| Crystal | Space group | Functional | Result | lab value |
|---|---|---|---|---|
| zinc carbodiimide | R-3m, No. 166 | HSE06 | calculated smallest direct band-gap energy Eg,dir 4.72 eV; D_calc 4.07 g/cm3; decomposition energy (negative if stable) 83 meV per atom | - |
| NaYb2F5 | Pbam | HSE06 | calculated smallest direct band-gap energy Eg,dir 2.66 eV | - |
| MgSc2S4 | Fd-3m | HSE06 | calculated smallest direct band-gap energy Eg,dir 2.63 eV | band gap 3.0 eV (powder, 300 K, optical) |
| Li2AuPSe4 | I-4 | r2SCAN | calculated smallest direct band-gap energy Eg,dir 1.61 eV | - |
| Fe2OF4 | I-42m, No. 121 | r2SCAN+U | calculated smallest direct band-gap energy Eg,dir 3.77 eV | - |
| Y2BiAlO6 | Cmc21 | HSE06 | calculated smallest direct band-gap energy Eg,dir 4.63 eV | - |
| RuSiP3 | P-1 | HSE06 | calculated smallest direct band-gap energy Eg,dir 1.93 eV | - |
| silver tetrabromomercurate(II) | I-4, No. 82 | HSE06 | calculated smallest direct band-gap energy Eg,dir 2.34 eV | - |
| RbK(BF4)F | P3m1 | PBEsol | calculated smallest direct band-gap energy Eg,dir 5.34 eV | - |
| PbSnS3 | P21/m | r2SCAN | calculated smallest direct band-gap energy Eg,dir 0.57 eV | PbSnS3 (orthorhombic, Pnma): band gap 1.05 eV |
| NiV(OH)6 | R3, No. 146 | r2SCAN+U+rVV10 | calculated smallest direct band-gap energy Eg,dir 1.42 eV | - |
| monoclinic sodium metathioantimonite | - | HSE06 | calculated smallest direct band-gap energy Eg,dir 1.30 eV | NaSbS2 (alloy, Fm-3m): smallest direct gap 2.0 eV (film, optical absorption) |
| Na2Li2Cu2Se3 | Immm | HSE06 | calculated smallest direct band-gap energy Eg,dir 1.61 eV; D_calc 4.22 g/cm3; decomposition energy (negative if stable) 17 meV per atom | - |
| alpha-tungsten(VI) chloride | - | r2SCAN | calculated smallest direct band-gap energy Eg,dir 2.01 eV | - |
| LaYI3 | C2/m, No. 12 | HSE06 | calculated smallest direct band-gap energy Eg,dir 0.94 eV | - |
| CsAgBr2 | Cmcm | r2SCAN | calculated smallest direct band-gap energy Eg,dir 2.97 eV | - |